Calculated properties

CsK3Se2S4 (Cm) by DFT-PBEsol → theoretical bandgap 1.06 eV
Ir5Sb3Se2Te5 (Cm, monoclinic) by DFT-HSE06 → theoretical smallest direct band-gap energy Eg,dir 0.90 eV
MnNiGa3 (P3m1) by DFT-r2SCAN → ρ 7.27 g cm⁻³, energy relative to competing phases 55 meV atom⁻¹, E_coh per atom 3.54 eV atom⁻¹, D(EF) 0.46 per eV per atom
AsIrMn (Pnma, orthorhombic) by DFT-r2SCAN → ρ 11.57 g cm⁻³, energy relative to competing phases 166 meV atom⁻¹, E_coh per atom 4.73 eV atom⁻¹, D(EF) 0.44 per eV per atom
CrMnSe2 (C2/m, monoclinic) by DFT-HSE06 → theoretical bandgap 1.51 eV
Ca2NiO6Ti (C2/m, monoclinic) by DFT-r2SCAN → volume 10.5 Å^3/atom
AlN by DFT-r2SCAN → volume 10.4 Å^3/atom; vs measured: volume = 10.43 Å³/atom (diffraction)
O3W (Pm, monoclinic) by r²SCAN+U, at 0 K, by one route → spontaneous polarisation 47.6 μC cm⁻²
Ga4Sc3V2 (P63/mcm, hexagonal) by DFT-PBE → net magnetization 0.00 Bohr magnetons per atom
rosiaite-type CaO6Sb2 by DFT-PBEsol → lowest Γ-point phonon frequency excluding acoustic modes (imaginary reported as negative) 136.6 cm-1, isotropic average of the lattice thermal conductivity tensor at 300 K 10.85 W/m·K, in-plane (⊥ c) lattice thermal conductivity at 300 K 13.79 W/m·K, lattice thermal conductivity in the c direction at 300 K 4.982 W/m·K, mean κ_lat of the monoisotopic crystal at T = 300 K 10.96 W/m·K
AsBO3 (P21/c, monoclinic) by DFT-PBE → volume 16.9 Å^3/atom
T2-Al2C2Mg, under uniaxial strain of -1% in the [11-20] direction by HSE03 → theoretical bandgap 2.31 eV